DFT results

## Hf3Sn (Pm-3m)
r2SCAN results
crystal density: 12.61 g/cc
E_hull (compound itself excluded from the hull): 23 meV per atom
cohesive energy E_c: 5.85 eV/atom
density of states at the Fermi level: 0.63 per eV per atom

## Sr5Cd2Se7 (C2/m)
HSE06 results
computed band gap E_g: 2.66 eV

## PBrCl4 (P-43m)
rev-vdW-DF2 results
formation energy per atom: -0.63 eV/atom

## ScPtAl (Pnma)
r2SCAN results
formation energy per atom: -1.23 eV/atom

## GaBAs2 (R3m), -2.25% biaxial strain in the (0001) plane
PBEsol results
volume: 17.4 Å³/atom

## (11-20)-oriented ZnGeN2 surface (P3m1), 9.6 Å film
HSE06 results
computed band gap E_g: 1.07 eV
observed: bulk ZnGeN2 (Pna21): band gap = 3.2 eV (powder, diffuse reflectance at room temperature)

## KBiP2S6 (P21)
r2SCAN results
crystal density: 3.32 g/cc
E_hull (compound itself excluded from the hull): -17 meV per atom
cohesive energy E_c: 3.39 eV/atom

## ZrSiSe (P4/nmm)
r2SCAN results
⟨γ⟩_Wulff: 0.38 J/m^2
area fraction of the dominant facet family in the Wulff shape: 81 %
flatness of the Wulff polyhedron: 8.76
degree of elongation of the equilibrium particle shape: 1
equilibrium morphology sphericity: 0.48